Calculated properties

crystal	space group	system	method	calculated band gap [eV]	measured
BiPO4	Cmcm	-	hybrid DFT (HSE06)	5.22	BiPO4 (phase not stated): optical gap 4.2 eV (Tauc-type extrapolation, hydrothermal powder, UV-Vis diffuse reflectance)
monoclinic AlLiSe2O8	C2/m	-	DFT-LDA	3.10	-
hexagonal GaV2C	P6_3/mmc	-	HISS	0.00	-
trigonal Ta16Ba7RbO48	P-31m	-	r2SCANh	0.00	-
orthorhombic GaSr2SbTe5	Cmc2_1	-	hybrid DFT (HSE06)	0.87	-
wolframite-type indium vanadate	-	-	HLE17	1.72	-
monoclinic AgC2N5	P2_1/c	-	hybrid DFT (HSE06)	4.38	-
rhombohedral Al4NiRh2Ir (10-10)	R-3m	4.8 Å film	DFT (r2SCAN)	0.00	-
tetragonal AlAu2Zn	P4/mmm	-	SCAN+rVV10	0.00	-
NiMnSnSe3	P21/m	-	hybrid DFT (HSE06)	0.16	-
Mg5Rh2	R-3m	-	DFT (r2SCAN)	0.00	-
ZnTe	P-1	-	hybrid DFT (HSE06)	2.11	ZnTe (F-43m): band gap 2.3 eV (bulk)
triclinic C15H11NO	P-1	-	hybrid DFT (HSE06)	3.33	-
BaScO2F	P4/mmm	-	hybrid DFT (HSE06)	4.84	-
monoclinic Cu5O13P3	P2_1/m	-	hybrid DFT (HSE06)	0.00	-
half-Heusler RhScTe	-	-	DD-RSH-CAM with spin-orbit coupling	0.76	-
rhombohedral La2(C3H2O6)3·6H2O	R32	-	r2SCAN+rVV10	4.50	-
trigonal LiGeBiSe3	P3m1	P3m1 order with 33% unlike pairs	BLYP	1.15	-
rhombohedral UPbBa2O6	R-3	-	r2SCAN+rVV10	1.63	-
rhombohedral Nb4Ag2O11	R3c	-	hybrid DFT (HSE06)	3.83	band gap 3.1 eV
β-germanium nitride	-	-	GW (G0W0 from r2SCAN)	4.02	-
wurtzite MgTe	P63mc	-	mBJ	3.53	band gap 3.49 eV (β, wurtzite, direct)
orthorhombic Ga3Mo3Nb3Ti2Sc	Cmm2	-	hybrid DFT (HSE06)	0.00	-
NaInUCl6	P-31c	-	hybrid DFT (HSE06)	2.74	-
rhombohedral TaNaN2	R-3m	at 10 GPa	GW (G0W0 from PBE)	1.91	-
monoclinic Nb3TaSbN3	Cm	-	hybrid DFT (HSE06)	0.00	-
cubic AgMo3	Pm-3n	-	hybrid DFT (HSE06)	0.00	-
monoclinic C10H24N2NiO6	C2	at 1 GPa	rVV10	1.77	-
trigonal RuAgNaCl6	P-31c	-	hybrid DFT (HSE06)	1.43	-
Nb3Ir	Pm-3n	+1% uniaxial strain along [111]	hybrid DFT (HSE06)	0.00	unstrained Nb3Ir (Pm-3n): band gap 0 eV (a metal, no gap)
trigonal OsPaCrO6	P-31c	-	hybrid DFT (HSE06)	1.28	-
monoclinic WYN3	P2_1/m	-	hybrid DFT (HSE06)	2.40	-